Calculated properties

[DFT (r2SCAN)] Ga3B2As5 (Imm2, no. 44), neutral vacant arsenic site (next to 1 B), 50 atoms per supercell: largest displacement of a host atom = 0.575 Å
[PET-MAD-S 1.6 (machine-learned potential)] TiW4 (I4/m, no. 87): formation energy = -0.1 eV atom⁻¹
[r2SCAN with the coupling to phonons] Y4P3 (R-3m, no. 166): r2SCAN electronic specific heat coefficient γ, including any spin-orbit correction = 5.13 mJ/(mol K²)
[DFT (r2SCAN)] half-Heusler VNiSb: magnetic moment per atom = 0.7 μ_B/atom
[DFT (r2SCAN)] VBeH (Cmcm, no. 63): interband contribution to ε_2 at 0.5 eV = 66, interband contribution to ε_2 at 0.75 eV = 55, interband contribution to ε_2 at 1 eV = 41, interband contribution to ε_2 at 1.25 eV = 37, interband contribution to ε_2 at 1.5 eV = 29, interband contribution to ε_2 at 2 eV = 22
[PET-OMat-S (machine-learned potential)] WMoSi3C5 (R3m, no. 160): wavenumber of the lowest-lying optical phonon at the Brillouin zone centre (negative if imaginary) = 57.71 cm^-1
[DFT-PBEsol] B2Se3 (P3121): formation energy = 0.1 eV atom⁻¹
[DFT (r2SCAN)] RhPtAl2 (I4/mmm, no. 139): volume = 14 Å³/atom
[r2SCAN+rVV10 and r2SCAN] MgCdTe2 (R3m, no. 160): position of the strongest Raman peak = 117 cm^-1, percent area of the most intense Raman band = 53, scattering efficiency of the strongest Raman line = 110 ×10⁻⁹ per cm per sr, Raman efficiency (total) = 210 ×10⁻⁹ per cm per sr, average electronic contribution to the dielectric constant = 6.08
[r2SCAN+rVV10] TlIn2Ga3I6 (C2/m, no. 12): formation energy = -0.4 eV atom⁻¹
[DFT (r2SCAN)] La2Cu3Zn2 (C2/m, no. 12): shortest Cu–Cu distance = 2.40 Å, distance between the nearest copper and zinc atoms = 2.50 Å, distance between the nearest lanthanum and copper atoms = 3.12 Å
[r2SCAN+rVV10] Ba3PtSe2 (Immm) (remark: without LO-TO splitting): highest optical phonon frequency at Γ = 132 cm^-1
[DFT (r2SCAN)] FePd3Pt12 (P4/mmm, no. 123): mean Bader basin volume V_Bader of Fe = 9.3 Å³, mean Bader basin volume V_Bader of Pd = 13.5 Å³, mean Bader basin volume V_Bader of Pt = 15.9 Å³
[DFT (r2SCAN)] Sn2OF5 (C2/m, no. 12): formation energy = -2.5 eV atom⁻¹
[r2SCAN+rVV10] C13H18ClNO2 (P-1): calculated bandgap energy = 3.1 eV
[DFT (r2SCAN)] Ca2Pd3CuSb4 (P-4m2): R at λ = 450 nm = 38 %, R at λ = 550 nm = 26 %, R at λ = 633 nm = 51 %, R at λ = 650 nm = 54 %
[DFT (r2SCAN)] Pd5Sn (C2/m, no. 12): elastic constant C44 = 55.9 GPa, elastic constant C55 = 41.6 GPa, elastic constant C66 = 66.0 GPa, elastic constant C15 = 30.5 GPa, elastic constant C25 = -4.9 GPa, elastic constant C35 = -25.7 GPa
[DFT-PBEsol] KAgRuCl6 (P312, no. 149): formation energy = -0.9 eV atom⁻¹
[r2SCAN with HSE06 band edges] Zn3BeSe4 (P-43m), Li on Zn's site (remark: further charges may be stable): unpaired electron count at charge 0 = 1, unpaired electron count at charge -1 = 0.00
[r2SCAN with HSE06 band edges] α-boron suboxide, fluorine replacing oxygen: zero-phonon line for hole capture in charge state 0 = 2.40 eV, relaxation energy for hole capture in charge state 0 = 0.17 eV, mean phonon energy ħω for hole capture at q = 0 = 76 meV, S (Huang–Rhys, lower bound) for h⁺ capture at q = 0 = 2.3, ΔE_b (classical, nonradiative hole capture, q = 0) = 7.15 eV, PL band maximum ħω_max for radiative capture of a VBM hole in charge state 0 = 2.23 eV
[r2SCAN+U and HSE06] potassium tetrafluorocobaltate(II) (C2/m, no. 12): highest infrared-active longitudinal optical mode frequency = 513 cm^-1
[DFT (r2SCAN)] delafossite CuGaO2 (R-3m) (remark: without LO-TO splitting): highest optical phonon frequency at Γ = 726 cm^-1; vs experiment: highest zone-centre phonon = 729 cm⁻¹ (rhombohedral delafossite, Raman spectroscopy)
[DFT (r2SCAN)] LaZn4Ga2 (Cmmm, no. 65): mean Bader charge on lanthanum atoms = 1.42 e, mean Bader charge on zinc atoms = -0.10 e, mean Bader charge on gallium atoms = -0.51 e
[r2SCAN+rVV10+SOC] Rb2NaTlI4 (P2/m, no. 10): direction-averaged hole mass m_h (harmonic mean) = 1.087 m0
[r2SCAN with spin–orbit coupling] K2Zn2AsP (P-6m2): r2SCAN-calculated gap including spin-orbit effects = 0.98 eV
[r2SCAN+rVV10] CsTlAgBr3 (P21/m, no. 11): distance to the convex hull = 63 meV per atom, cohesive energy (E_coh) = 2.89 eV atom⁻¹, D_calc = 5.06 g/cc, formation energy with SOC = -1.064 eV atom⁻¹
[r2SCAN with spin–orbit coupling] Ta3S2 (Aem2), electrons (remark: The undoped crystal's own electrons and holes change the coefficient by 10 μV/K or more up to 10²⁰ per cm³ at 300 K, up to 10²⁰ at 600 K and up to 10²¹ at 900 K, and the second set's often at heavier doping and lower temperature too. Those values, of which some even have their sign reversed, hang on the overlap, and on giving electrons and holes the same relaxation time. r2SCAN can close a real gap. HSE06 gives these bands no gap): (S²σ/τ)_max at T = 300 K = 3.1 ×10¹⁰ W/(m K² s), (S²σ/τ)_max at T = 600 K = 4.3 ×10¹⁰ W/(m K² s), (S²σ/τ)_max at T = 900 K = 5.6 ×10¹⁰ W/(m K² s)
[DFT (r2SCAN)] ScZn4Ga2 (Cmmm, no. 65): worst-axis resistivity scaling figure of merit ρ_0 × λ = 13.4 ×10⁻¹⁶ Ω m²
[DFT-PBEsol] ZrTiNbAu (P4mm, no. 99): density of electronic states g(E) within roughly 0.2 eV on either side of the Fermi level = 1.033 states/eV per atom, polycrystalline shear modulus in the Voigt-Reuss-Hill approximation = 43.55 GPa, Young's modulus E in the Hill approximation = 118.8 GPa, single-crystal elastic constant C11 = 181.0 GPa, single-crystal elastic constant C12 = 138.9 GPa, single-crystal elastic constant C13 = 121.7 GPa
[DFT (r2SCAN)] CaZn2Al3 (P6/mmm, no. 191): formation energy = -0.2 eV atom⁻¹
[DFT (r2SCAN)] Sc6C2SeS3 (C2/m): elastic constant C46 = -6.3 GPa
[hybrid DFT (HSE06)] ilmenite-type magnesium metagermanate (R-3, no. 148): calculated bandgap energy = 5.8 eV; vs experiment: MgGeO3 (Pbca): optical gap = 5.68 eV (polycrystal, 295 K, diffuse reflectance)